Calculated properties

Task: estimate the r²SCAN with spin–orbit coupling result for holes in cubic CsCdCl3 [Pm-3m].
Answer: Seebeck coefficient at 600 K and a carrier concentration of 1e+18 cm⁻³ 717 μV K⁻¹, Seebeck coefficient at 600 K and a carrier concentration of 1e+19 cm⁻³ 519 μV K⁻¹, Seebeck coefficient at 600 K and a carrier concentration of 1e+20 cm⁻³ 321 μV K⁻¹ and Seebeck coefficient at 600 K and a carrier concentration of 1e+21 cm⁻³ 130 μV K⁻¹

Task: estimate the DFT-r2SCAN result for Zr2TaFe [P4mm].
Answer: absolute value of the spin moment μS at the Ta site (SOC included) 0.23 Bohr magnetons, absolute value of the spin moment μS at the Fe site (SOC included) 1.78 Bohr magnetons and net spin moment with SOC 1.31 μB per formula unit

Q: What does HSEsol give for ZnBa3Sb2O9 [No. 194]?
A: The formation energy from the elements is -2.24 eV per atom.

Q: What does DFT-r2SCAN give for Sc2Fe5SnB2 [P4/mbm]?
A: The cell volume per atom is 12.9 A^3/atom.

Q: What does DFT-r2SCAN give for LiNbO3-type ULiO3?
A: The largest atomic magnetic moment is 0.92 Bohr magnetons, the saturation magnetic polarisation Js is 0.00 T and the energy advantage of parallel spin alignment over the best alternative arrangement is -7 meV per magnetic atom.

Task: estimate the r²SCAN with spin–orbit coupling result for TlTaSBr4 [C2].
Answer: valence-band spin splitting Δv 21 meV, spin splitting ΔCB 0.00 meV and spin-splitting coefficient α for conduction electrons 0.08 eV Å

Q: What does DFT-r2SCAN give for Pt5La2Ge [No. 8]?
A: The mean Bader basin volume V_Bader of La is 20.4 Å3, the mean Bader basin volume V_Bader of Pt is 22.6 Å3 and the mean Bader basin volume V_Bader of Ge is 15.8 Å3.

Task: estimate the DFT-HSE06 result for Te_Ga in a-Ga40O60 (site-averaged) (remark: this method missed its lab check; a learned potential made the glass).
Answer: vertical transition level (+2 → +3) relative to the valence band maximum 0.20 eV, unrelaxed charge transition level, energy below E_CBM, +2 → +3 in the +2 geometry 3.55 eV, vertical transition level (+2 → +1) relative to the valence band maximum 2.85 eV, unrelaxed charge transition level, energy below E_CBM, +2 → +1 in the +2 geometry 0.90 eV, vertical transition level (0 → +1) relative to the valence band maximum 2.08 eV and unrelaxed charge transition level, energy below E_CBM, 0 → +1 in the 0 geometry 1.67 eV

Q: What does DFT-r2SCAN give for Al4Sr11BaO16F4 [No. 89]?
A: The mean onsite force constant of the barium atoms is 109 N/m, the mean onsite force constant of the strontium atoms is 128 N/m, the mean onsite force constant of the aluminum atoms is 454 N/m, the mean onsite force constant of the oxygen atoms is 177 N/m and the mean onsite force constant of the fluorine atoms is 79 N/m.

Task: estimate the DFT-r2SCAN result for the (110) face of PtW4Ta5 [No. 123] (9.1 Å thin film).
Answer: E_vac − EF 4.77 eV

Task: estimate the DFT-r2SCAN result for AlIn3Mg12 [No. 123].
Answer: ħω_p 7.40 eV, r.m.s. Fermi speed 11.0 ×10⁵ m/s, λ × ρ0 10.2 ×10⁻¹⁶ Ω m², smallest principal plasma frequency 7.15 eV, maximum plasma energy ħω_p 7.53 eV and product of resistivity and electron mean free path along the most favourable axis 9.86 ×10⁻¹⁶ Ω m²

Q: What does DFT-HSE06 give for GaIn2ScCa2O8 [No. 8]?
A: The theoretical energy band gap is 3.27 eV.

Task: estimate the DFT-r2SCAN result for Pd4Rh [No. 166].
Answer: magnetic moment 0.60 μB per atom

Q: What does r²SCAN+rVV10 give for a-Ge35S65 (remark: a learned potential made the glass; this method failed its lab check; its conductivities tend to be low)?
A: The Allen-Feldman thermal conductivity at 300 K is 0.232 W m⁻¹ K⁻¹ and the heat diffusivity at 300 K is 0.176 mm²/s.

Q: What does DFT-r2SCAN give for PbCd4Te5 [No. 166] (1.5 GPa)?
A: The lattice parameter a is 4.316 Å, the lattice constant c is 53.03 Å, the theoretical density is 7.539 g/cm^3, the average nearest-neighbour interatomic distance is 3.031 Å, the shortest Cd–X distance (X in the first shell) is 3.004 Å and the longest Cd bond length in the first coordination shell is 3.047 Å.

Task: estimate the rev-vdW-DF2 result for 2H-WSe2 (ε_[0001] = -2%, uniaxial).
Answer: lowest zone-center optical phonon frequency (negative if imaginary) 25.68 1/cm, average κL at 300 K 34.78 W m⁻¹ K⁻¹, in-plane (⊥ c) lattice thermal conductivity at 300 K 50.27 W m⁻¹ K⁻¹, c-axis lattice thermal conductivity at 300 K 3.787 W m⁻¹ K⁻¹ and average lattice thermal conductivity of the isotopically pure crystal at 300 K 37.44 W m⁻¹ K⁻¹
In experiments on unstrained WSe2 (P63/mmc), the thermal conductivity is 40 W/(m K) (in the basal plane, 295 K, time-domain thermoreflectance) and the thermal conductivity is 2.2 W/(m K) (along c, 295 K, time-domain thermoreflectance).